DFT results

r2SCAN+rVV10 run on Au2SeCl6 in C2/c finished: formation energy relative to the convex hull = 71 meV per atom, cohesion energy = 2.40 eV per atom, theoretical density = 4.87 g/cc, ΔEf with SOC = -0.366 eV per atom
r2SCAN meta-GGA run on Rb2SiTe3O12 in R-3m, rhombohedral finished: formation energy relative to the convex hull = 0.0 meV per atom, cohesion energy = 4.21 eV per atom, theoretical density = 5.34 g/cc, ΔEf with SOC = -1.584 eV per atom
r2SCAN+U+rVV10 run on CsAgV2Cl8 in P-3, trigonal finished: formation energy relative to the convex hull = 89 meV per atom, theoretical density = 3.14 g/cc
r2SCAN meta-GGA run on TiPtSi in F-43m finished: formation energy relative to the convex hull = 12 meV per atom, cohesion energy = 6.07 eV per atom, theoretical density = 8.91 g/cc, ΔEf with SOC = -1.059 eV per atom
r2SCAN meta-GGA run on LiSiB in F-43m finished: formation energy relative to the convex hull = 38 meV per atom, cohesion energy = 4.32 eV per atom, theoretical density = 2.45 g/cc
r2SCAN+rVV10 run on Na3VSe4 in P-43m finished: formation energy relative to the convex hull = 101 meV per atom, cohesion energy = 3.37 eV per atom, theoretical density = 2.11 g/cc
r2SCAN+rVV10 run on C8H9N3O2 in P-1, triclinic finished: formation energy relative to the convex hull = 256 meV per atom, cohesion energy = 4.85 eV per atom, theoretical density = 1.56 g/cc
r2SCAN+rVV10 run on Cs3Ca2PuCl9 in P-3m1 finished: formation energy relative to the convex hull = 20 meV per atom, cohesion energy = 4.04 eV per atom, theoretical density = 3.58 g/cc, ΔEf with SOC = -2.531 eV per atom
r2SCAN+rVV10 run on BaMgSbF in P4/nmm, tetragonal finished: formation energy relative to the convex hull = 0.0 meV per atom, cohesion energy = 4.15 eV per atom, theoretical density = 4.90 g/cc, ΔEf with SOC = -2.223 eV per atom
r2SCAN meta-GGA run on Na2Ba3(CN2)4 in P21/c finished: formation energy relative to the convex hull = 0.0 meV per atom, cohesion energy = 5.39 eV per atom, theoretical density = 3.89 g/cc
r2SCAN+rVV10 run on Na2ZnBr4 in Pnma, orthorhombic finished: formation energy relative to the convex hull = 0.0 meV per atom, cohesion energy = 2.87 eV per atom, theoretical density = 3.56 g/cc
r2SCAN meta-GGA run on HfFeRuSi in F-43m, cubic finished: formation energy relative to the convex hull = 198 meV per atom, cohesion energy = 6.04 eV per atom, theoretical density = 11.07 g/cc, ΔEf with SOC = -0.552 eV per atom
r2SCAN meta-GGA run on LaZrTa3O11 in C2, monoclinic finished: formation energy relative to the convex hull = 0.0 meV per atom, cohesion energy = 7.44 eV per atom, theoretical density = 7.36 g/cc, ΔEf with SOC = -3.392 eV per atom
r2SCAN+rVV10 run on BiI3 in P-31m, trigonal finished: formation energy relative to the convex hull = 0.0 meV per atom, cohesion energy = 2.24 eV per atom, theoretical density = 5.69 g/cc, ΔEf with SOC = -0.430 eV per atom [experiment: BiI3 (R-3): cohesive energy = 1.62 eV per atom (heats of formation), density = 5.78 g/cm³, formation enthalpy = -150 kJ/mol (at 298 K)]
r2SCAN meta-GGA run on CrON in C2/m finished: formation energy relative to the convex hull = 411 meV per atom, cohesion energy = 4.84 eV per atom, theoretical density = 5.41 g/cc
r2SCAN meta-GGA run on NpPu2As2N2 in C2/m, monoclinic finished: formation energy relative to the convex hull = 0.0 meV per atom, cohesion energy = 5.17 eV per atom, theoretical density = 10.88 g/cc, ΔEf with SOC = -1.457 eV per atom
r2SCAN+rVV10 run on MnTe in Pnma, orthorhombic finished: formation energy relative to the convex hull = 45 meV per atom, cohesion energy = 3.51 eV per atom, theoretical density = 5.09 g/cc, ΔEf with SOC = -0.514 eV per atom [experiment: MnTe (P63/mmc): cohesive energy = 585 kJ/mol (heats of formation), formation enthalpy = -108.7 kJ/mol (298 K); MnTe (α, NiAs type, P63/mmc): density = 6.062 g/cm³ (298 K, X-ray unit cell volume)]
r2SCAN meta-GGA run on CsBe2InF8 in C2/m finished: formation energy relative to the convex hull = 15 meV per atom, cohesion energy = 4.70 eV per atom, theoretical density = 3.57 g/cc
r2SCAN+rVV10 run on Fr5PuO6 in C2/m, monoclinic finished: formation energy relative to the convex hull = 0.0 meV per atom, theoretical density = 8.28 g/cc, ΔEf with SOC = -2.102 eV per atom
r2SCAN+rVV10 run on Sc(OH)I2·5H2O in P-1, triclinic finished: formation energy relative to the convex hull = 0.0 meV per atom, cohesion energy = 3.78 eV per atom, theoretical density = 2.62 g/cc, ΔEf with SOC = -1.285 eV per atom
r2SCAN+rVV10 run on ZnIn2Cl4 in P2_1/m, monoclinic finished: formation energy relative to the convex hull = 7 meV per atom, cohesion energy = 2.93 eV per atom, theoretical density = 3.76 g/cc
r2SCAN+rVV10 run on Cu2P8Se3I2 in Pbcm, orthorhombic finished: formation energy relative to the convex hull = 0.0 meV per atom, cohesion energy = 3.32 eV per atom, theoretical density = 3.70 g/cc, ΔEf with SOC = -0.145 eV per atom
r2SCAN+U run on Ni3Cr2O8 in C222_1, orthorhombic finished: formation energy relative to the convex hull = 67 meV per atom, theoretical density = 4.98 g/cc
r2SCAN meta-GGA run on PbSnTeO6 in P-31c, trigonal finished: formation energy relative to the convex hull = 0.0 meV per atom, cohesion energy = 4.25 eV per atom, theoretical density = 6.86 g/cc, ΔEf with SOC = -1.381 eV per atom